Simulation summary

HSEsol run on TiAg₂SrSe₄ (space group No. 23) finished: theoretical band gap = 0.61 eV
PBE+D3(BJ) run on Hf₂S₃Se (space group No. 156), P = 4 GPa finished: theoretical band gap = 0.26 eV
DFT-HSE06 run on Ag2Te (space group C2/c), no spin finished: theoretical band gap = 1.37 eV; vs measured: Ag2Te (P21/c): band gap 0.01 eV (absorption derived from THz-to-UV reflectivity)
DFT-PBE run on (1 0 0)-oriented In₂CuPS₂ surface (space group No. 119), slab thickness = 6.0 Å finished: theoretical band gap = 0.00 eV
DFT (LDA) run on (1 1 1)-oriented L12 scandium trialuminide surface, slab thickness = 14.1 Å finished: theoretical band gap = 0.00 eV
DFT (LDA) run on Li2PdGa (space group F-43m) finished: theoretical band gap = 0.00 eV
DD-RSH-CAM with spin-orbit coupling run on pyrite-type MgSe₂ finished: theoretical band gap = 3.00 eV
DFT-PBEsol run on CdAs2 (space group I4122), at 0.5 GPa finished: theoretical band gap = 0.25 eV; vs measured: CdAs2 (tetragonal, I4122) at ambient pressure: band gap 1.0 eV
r2SCAN+rVV10 run on Lu₂TeI₂ (space group No. 164) finished: theoretical band gap = 0.00 eV
PW91 run on (1 0 0)-oriented IrNbSi surface (space group No. 62), slab thickness = 6.4 Å finished: theoretical band gap = 0.00 eV
DFT-HSE06 run on silver orthoborate (space group No. 155) finished: theoretical band gap = 0.00 eV
DFT-HSE06 run on SrPb(BO3)2 (space group R-3) finished: theoretical band gap = 3.58 eV